{"compound": "orthorhombic MgZnGeO4", "space_group": "Imma, orthorhombic", "method": "DFT-PBEsol", "static dielectric constant ε0": 11}
{"compound": "rhombohedral Mg3ZnSi2O8", "space_group": "R-3m, rhombohedral", "method": "DFT-r2SCAN", "static dielectric constant ε0": 9}
{"compound": "tetragonal LaAg5F8", "space_group": "I-4m2, tetragonal", "method": "DFT-r2SCAN", "remark": "has imaginary modes", "static dielectric constant ε0": 11}
{"compound": "rhombohedral Cs4HgP2", "space_group": "R-3m, rhombohedral", "method": "DFT-PBEsol", "remark": "doubtful", "static dielectric constant ε0": 9}
{"compound": "monoclinic La2CuMnO6", "space_group": "C2/m, monoclinic", "method": "r2SCAN+U and HSE06", "static dielectric constant ε0": 24}
{"compound": "Ba2InO3F", "space_group": "P4/nmm", "method": "DFT-r2SCAN", "static dielectric constant ε0": 20}
{"compound": "orthorhombic YAuTe2", "space_group": "Ima2, orthorhombic", "method": "r2SCAN and r2SCAN+rVV10", "static dielectric constant ε0": 29}
{"compound": "RbLiMgSe2", "space_group": "I-4m2", "method": "DFT-PBEsol", "static dielectric constant ε0": 10}
{"compound": "ilmenite-type calcium metastannate", "method": "r2SCAN+D3(BJ)", "static dielectric constant ε0": 10, "experiment": "CaSnO3 (perovskite, Pnma): static permittivity = 14 (ceramic, 293 K, at 1 MHz)"}
{"compound": "β-Al2TiO5", "space_group": "Cmcm", "method": "DFT-r2SCAN", "static dielectric constant ε0": 14}
{"compound": "cubic perovskite potassium trifluorocobaltate(II)", "method": "r2SCAN+U and HSE06", "static dielectric constant ε0": 7, "experiment": "static permittivity = 7.01 (infrared reflectivity fit)"}
{"compound": "monoclinic silver plumbite", "space_group": "C2/c, monoclinic", "method": "DFT-r2SCAN", "static dielectric constant ε0": 12}
{"compound": "monoclinic CuS2O5", "space_group": "C2/c, monoclinic", "method": "r2SCAN+rVV10 and HSE06", "static dielectric constant ε0": 6}
{"compound": "triclinic CsSb2S4", "space_group": "P-1, triclinic", "method": "r2SCAN+rVV10", "static dielectric constant ε0": 20}
{"compound": "SnGe4Te4Se", "space_group": "R3m", "method": "r2SCAN and r2SCAN+rVV10", "static dielectric constant ε0": 84}
{"compound": "Ba2Ag2Se3", "space_group": "C2/m", "method": "r2SCAN and r2SCAN+rVV10", "static dielectric constant ε0": 14}